First-principles data

Q: What does r²SCAN give for A15 Mo3Ge (Pm-3n)?
A: The volumetric mass density is 9.96 g/cc, the energy relative to the most stable decomposition products is -85 meV atom⁻¹, the atomization energy per atom is 5.35 eV atom⁻¹ and the density of states at the Fermi level is 0.46 per eV per atom.
Experimentally, Mo3Ge (Pm-3n) has a density of 9.7 g/cm³ (cubic).

Task: estimate the HSE06+D3 result for MoS3 (P-1).
Answer: average volume per atom 20 Å³ per atom

Task: estimate the r2SCAN+rVV10 result for α-HfNBr.
Answer: volumetric mass density 7.18 g/cc, energy relative to the most stable decomposition products 22 meV atom⁻¹ and atomization energy per atom 6.25 eV atom⁻¹

Q: What does r²SCAN give for stannite Cu2ZnGeS4 (I-42m)?
A: The average volume per atom is 19 Å³ per atom.

Task: estimate the PBE result for ZrTe (P-6m2).
Answer: average volume per atom 24 Å³ per atom
Measurements on it find a volume of 23.63 Å³/atom (diffraction).

Task: estimate the rev-vdW-DF2 result for Bi3TeI (R3m).
Answer: volumetric mass density 7.78 g/cc and density of states at the Fermi level 0.02 per eV per atom

Task: estimate the r2SCAN+rVV10 result for SrZrO3 (Pnma).
Answer: dn_avg/dP 0.19 10⁻³ per GPa, max. stress optical coefficient (SOC) 5.2 per TPa, maximum M_2 (longitudinal acoustic mode) 0.37 10⁻¹⁵ s³/kg and maximum n⁷p²/(ρv) for Brillouin scattering 38.8 10⁻⁹ m² s/kg

Task: estimate the r2SCAN+rVV10 result for Ni2AlTe2 (R-3m).
Answer: heat of formation -0.4 eV atom⁻¹

Task: estimate the PBEsol result for KOs2O6 (Fm-3m).
Answer: average volume per atom 12 Å³ per atom
As measured, KOs2O6 (Fd-3m) has a volume of 14.25 Å³/atom (diffraction).

Q: What does r2SCAN+rVV10 give for PbCdGeS4 (I-4)?
A: The calculated band-gap energy is 2.1 eV.

Task: estimate the r2SCAN+rVV10 result for MgPd2In2 (P-3m1).
Answer: calculated band-gap energy 0.0 eV

Q: What does RPBE give for the (100) surface plane of ordered Ga0.2Al0.8As (Imm2) (t_film = 6.1 Å) (remark: doubtful: it includes the strain energy of another functional's geometry)?
A: The surface formation energy is 0.7 J m⁻².

Q: What does r²SCAN give for NaIrCdH6 (F-43m)?
A: The clamped-ion permittivity ε_∞ computed with the r2SCAN functional is 4.60.

Q: What does a hybrid's calculation of manganese's light (HSE06 ΔSCF on r2SCAN+U's structure, scaled to measurement) give for CaSeO4·2H2O (C2/c)?
A: The emission energy E_em of Mn²⁺ is 1.98 eV.

Task: estimate the r²SCAN result for tetragonal LaVO4 (I41/amd).
Answer: average volume per atom 15 Å³ per atom
When LaVO4 (P21/c) is measured, the volume is 13.90 Å³/atom (293 K, diffraction).

Task: estimate the rev-vdW-DF2 result for the (100) surface plane of ordered Zr0.5Ti0.5Si (Pmn21) (t_film = 7.4 Å).
Answer: N(E) within ~0.2 eV of E_F 0.620 states/eV per atom